DFT results

GGA-PBEsol run on Ca₂Cu₂Ga (No. 71) finished: shear elastic modulus = 29 GPa, Young's modulus of elasticity = 73 GPa
r²SCAN run on FeGe₂ (No. 225) finished: reflectance trough wavelength = 450 nm, reflectivity at the bottom of the spectral dip = 50 %
r²SCAN run on TiTa2Nb2 (C2/m) finished: ε′(633 nm) = -5.1, imaginary part of the dielectric constant at a wavelength of 633 nm = 12
r²SCAN run on Sr₄HgF₁₀ (No. 87) finished: Hg 5d orbital occupancy per atom = 10, mercury 5d band centre (filled states only, valence band top at zero) = -3.09 eV, F 2p orbital occupancy per atom = 5.8, fluorine 2p band centre (filled states only, valence band top at zero) = -1.34 eV
r²SCAN run on calcium sulfate hemihydrate (Ca₂(SO₄)₂·H₂O) (No. 5) finished: atomic volume = 11.7 Å³ per atom; vs measured: volume = 11.76 Å³/atom (diffraction)
r²SCAN run on Tl₂Pd₃Se₄ (No. 69) finished: ρ_calc = 7.80 g/cm3, energy above the lowest-energy combination of other phases = 6 meV per atom, energy of cohesion = 3.39 eV/atom
r²SCAN run on Sr₃Zn₂In₄ (No. 12) finished: density of states at the Fermi level = 0.40 per eV per atom
r2SCAN+U run on YNiO3 (Pnma), neutral Y vacancy, Y-rich finished: E_f = 13.15 eV
r2SCAN+rVV10 run on monoclinic HfS₃(001)/trigonal Li₂ZrF₆(101̄0) junction finished: work of interfacial separation = 0.25 J m-2, closest atomic contact across the interface = 2.87 Å, interface dipole potential = -0.03 eV
r²SCAN run on Ba3Pb2TeO9 (P-1) finished: Ba 5p orbital occupancy per atom = 5.9, barium 5p band centre (filled states only, valence band top at zero) = -11.70 eV, Pb 6s orbital occupancy per atom = 1.4, lead 6s band centre (filled states only, valence band top at zero) = -6.43 eV, Pb 6p orbital occupancy per atom = 0.9, lead 6p band centre (filled states only, valence band top at zero) = -4.22 eV
SevenNet-l3i5 (machine-learned potential) run on Na₂PbGeSe₄ (No. 8), under biaxial strain of +2.25% in the (010) plane, other dimensions fixed finished: minimum optical phonon frequency ω_min at the Γ point (imaginary modes negative) = 38.28 cm^-1
r2SCAN with spin–orbit coupling run on Nb3B2 (P4/mbm), holes (remark: The undoped crystal's own electrons and holes change the coefficient by 10 μV/K or more up to 10²¹ per cm³ at 300 K, up to 10²¹ at 600 K and up to 10²¹ at 900 K, and the second set's often at heavier doping and lower temperature too. Those values hang on the overlap, and on giving electrons and holes the same relaxation time. r2SCAN can close a real gap) finished: absolute Seebeck coefficient S(T = 600 K) at doping level N = 1e+18 cm⁻³ = 8 μV K⁻¹, absolute Seebeck coefficient S(T = 600 K) at doping level N = 1e+19 cm⁻³ = 8 μV K⁻¹, absolute Seebeck coefficient S(T = 600 K) at doping level N = 1e+20 cm⁻³ = 8 μV K⁻¹, absolute Seebeck coefficient S(T = 600 K) at doping level N = 1e+21 cm⁻³ = 7 μV K⁻¹
GGA-PBEsol run on YSc₂Ga₃N₆ (No. 8) finished: E_f = -1.00 eV/atom
r2SCAN+rVV10 shifted to the HSE06 gap run on vivianite-type Mg₃(PO₄)₂·8H₂O finished: direct-transition absorption onset at α = 1 × 10⁴ cm⁻¹ = 7.81 eV, calculated offset of the absorption onset above the band gap = 0.73 eV, direct-transition absorption onset at α = 10 × 10⁴ cm⁻¹ = 8.74 eV, linear absorption coefficient (direct transitions, 589 nm) = 0.00 per μm, maximum theoretical PV efficiency for a 0.5-micrometer-thick absorber (direct absorption only) = 0.0 %
r2SCAN with spin–orbit coupling run on Nb2Co2GaBi (I-42d) (remark: The undoped crystal's own electrons and holes change the coefficient by 10 μV/K or more up to 10¹⁹ per cm³ at 900 K, and the second set's often at heavier doping and lower temperature too. Those values hang on the gap, and on giving electrons and holes the same relaxation time. HSE06 gives these bands a gap of 1.25 eV) finished: 600 K conductivity-to-relaxation-time ratio (undoped) = 0.00041 ×10¹⁸ per Ω m s, 900 K conductivity-to-relaxation-time ratio (undoped) = 0.027 ×10¹⁸ per Ω m s
HSE06 run on Mg2PN3 (Cmc21), P 2p3/2 core level finished: binding energy E_B (E_VBM = 0) = 130.66 eV
r²SCAN run on RbCrUO6(OH)·H2O (P21/c) finished: principal EFG component V_zz at the Rb site = -4.40 ×10²¹ V/m², Rb-site field-gradient asymmetry parameter = 0.48, absolute value of the nuclear quadrupole coupling constant of rubidium = 14.2 MHz, highest nuclear quadrupole resonance frequency of rubidium = 7.37 MHz, principal EFG component V_zz at the Cr site = -1.38 ×10²¹ V/m², Cr-site field-gradient asymmetry parameter = 0.89
r²SCAN run on trigonal V₆C₅ finished: atomic volume = 9.7 Å³ per atom; vs measured: volume = 9.79 Å³/atom (diffraction)
r²SCAN run on Ba₁₀Ag₄Au (No. 166) finished: total spin moment (SOC included) = 1.85 μB per formula unit
r²SCAN run on Zr₆PdZn (No. 139) finished: unscreened free-carrier plasma energy ħω_p = 2.89 eV, smallest principal value of unscreened ħω_p = 2.65 eV, position of the lowest plasmon resonance = 16.03 eV, localised surface plasmon Q factor (−ε_1/ε_2) for 633 nm light = 0.41, solar absorptance of an opaque sample = 35 %, visible light transmittance of a 10 nm film = 22 %
GGA-PBEsol run on AcCuF₆ (No. 12), external pressure of 7.5 GPa finished: atomic volume = 11.8 Å³ per atom
r2SCAN+U run on LiNiBO₃ (No. 15) finished: net spin moment = 0.00 μB per atom
r2SCAN+rVV10 run on HfTi₂Ag₂NiAl₃ (No. 38) finished: N(E) within ~0.2 eV of E_F = 0.562 states/eV per atom
linear response in r2SCAN run on Nb₈Ru (No. 139) finished: electron-phonon coupling constant = 0.71